- CoPdTe4 (C2/m): r2SCAN+rVV10 energy of formation -0.26 eV/atom
- Ti2AlN(10-10)/SnO2(101) junction, fit 3: r2SCAN+rVV10 shortest distance across 1.78 Å, interface dipole -1.52 eV
- La2ScCrS6 (P2_1/c, no. 14): r2SCAN meta-GGA mean Bader charge (La) 1.96 e, mean Bader charge (Sc) 1.85 e, mean Bader charge (Cr) 1.44 e, mean Bader charge (S) -1.20 e
- P2Se7 (P-1): r2SCAN+rVV10 gap slope with pressure -208 meV/GPa, calculated gap slope with log volume 2.66 eV, calculated least direct gap slope with log volume 2.63 eV, hydrostatic bulk modulus 12.8 GPa
- Cu2MgGeTe4 (I-42m): r2SCAN meta-GGA density 5.359 g/cm³, mean distance to the nearest neighbour 2.611 Å, lattice constant a 6.167 Å, lattice constant c 11.97 Å, mean distance from the Mg site to its 4 nearest neighbours 2.807 Å
- V2MoO6 (P-31m, no. 162), (0001) biaxial strain, ε = +1.2%: HSE06 hybrid DFT net moment 0.44 μB/atom
- NbVMn2 (Fm-3m, no. 225): r2SCAN meta-GGA interband ε2 (0.5 eV) 45, interband ε2 (0.75 eV) 28, interband ε2 (1 eV) 33, interband ε2 (1.25 eV) 22, interband ε2 (1.5 eV) 19, interband ε2 (2 eV) 20
- C10H5FN2 (P-1, no. 2): r2SCAN+rVV10 elastic constant (C45) 1.5 GPa, elastic constant (C46) 2.0 GPa, elastic constant (C56) 2.3 GPa
- NiAl (C2/m): r2SCAN meta-GGA permittivity at 633 nm (ε1) -5.0, permittivity at 633 nm (ε2) 14
- MnPtGe (Pnma, no. 62): r2SCAN meta-GGA electrons per atom (filled shells, Ge 4p) 3.1, band centre from the Fermi level (filled shells, Ge 4p) -4.26 eV
- Cu3HgS8 (C2/m, no. 12): r2SCAN+rVV10 shear modulus 29 GPa, Young's modulus 77 GPa
- HfNb2Mo2 (Cmcm, no. 63): r2SCAN meta-GGA states at Fermi level with spin-orbit coupling 1.07 per eV per atom
- Ba10Al3Ge7 (P6_3/mcm, no. 193): r2SCAN meta-GGA states at the Fermi level 0.25 per eV per atom
- C2H4CuN8O2 (P-1): r2SCAN+rVV10 bulk modulus 39 GPa
- Ba2SrZn (P4/mmm, no. 123): optB88-vdW (remark: doubtful: it includes the strain energy of another functional's geometry) energy of formation -0.03 eV/atom
- AgTaS3 (Pnma, no. 62): r2SCAN meta-GGA hole mass (along b) 0.76 m_e, hole mass (along a) 1.5 m_e, hole mass (along c) 3.6 m_e
- InRuO4 (P2/c, no. 13), temp. 600 K: r2SCAN meta-GGA frequency below which heat is carried (50%) 74 cm-1, frequency below which heat is carried (90%) 203 cm-1
- Pd5AlSb (P4/mmm, no. 123): r2SCAN meta-GGA mean Bader basin volume (Pd) 17.7 Å³, mean Bader basin volume (Al) 7.4 Å³, mean Bader basin volume (Sb) 18.9 Å³
- Na3CoF6 (P2_1/c, no. 14): HSE06 hybrid DFT sizes of the largest moments within atomic spheres (Co) 3.22 μB, sizes of the largest moments within atomic spheres (F) 0.10 μB
- GeClBr (C2/m, no. 12): GLLB-SC calculated smallest direct gap 4.210 eV
- AgBiP2S6 (P-1, no. 2), valence-band holes: HSE06 + spin-orbit coupling highest power factor over relaxation time (300 K) 7.9 ×10¹⁰ W/(m K² s), highest power factor over relaxation time (600 K) 13 ×10¹⁰ W/(m K² s), highest power factor over relaxation time (900 K) 15 ×10¹⁰ W/(m K² s)
- CaLa3Mg4 (Pmmm, no. 47): r2SCAN meta-GGA elastic constant (C11) 41.4 GPa, elastic constant (C12) 25.6 GPa, elastic constant (C13) 27.4 GPa, elastic constant (C22) 68.6 GPa, elastic constant (C23) 0.4 GPa, elastic constant (C33) 68.1 GPa
- RbCuCdS2 (Cmme, no. 67): r2SCAN+rVV10 calculated band gap 2.29 eV
- KTb(SeO4)2 (P-3, no. 147): HSE06 hybrid DFT (remark: 4f levels left out) calculated least direct gap 6.08 eV
- KZr2Te6 (Amm2): r2SCAN+rVV10 interband ε2 (3 eV) 10, interband ε2 (5 eV) 8.6
- PdBi2 (I4/mcm, no. 140): r2SCAN+rVV10 net moment 0.00 μB/atom
- Sr11Os4O24 (C2/c, no. 15): r2SCAN meta-GGA volume 14.1 Å³/atom; vs expt.: volume = 14.42 Å³/atom (diffraction)
- Ba3CaPd8 (R3m): r2SCAN meta-GGA interband ε2 (3 eV) 13, interband ε2 (5 eV) 6.5
- Y4PtTe3 (Cmmm, no. 65): r2SCAN+rVV10 shear modulus 33.1 GPa, Young's modulus 84.3 GPa, Poisson ratio 0.27, density 6.85 g/cm³, hydrostatic bulk modulus 62.3 GPa, universal anisotropy index 1.0
- Na3Sr2NpO6 (C2/m, no. 12): r2SCAN meta-GGA electron density of states mass 9.0 m_e, effective density of conduction states at 300 K 6.7e+20 per cm³, distance to the next conduction band of its spin 0.00 eV, distance to the conduction bottom of the other spin 0.45 eV, hole mass 23 m_e, hole density of states mass 12 m_e
- CaLaCu4 (Imm2): r2SCAN meta-GGA bulk modulus 64 GPa
- Mg2NiGa8 (Cmmm, no. 65), Cd substitutional on Ga (site 2 of 3), site fraction 1/24: PET-OMAD-S (machine-learned potential) substitution energy 0.14 eV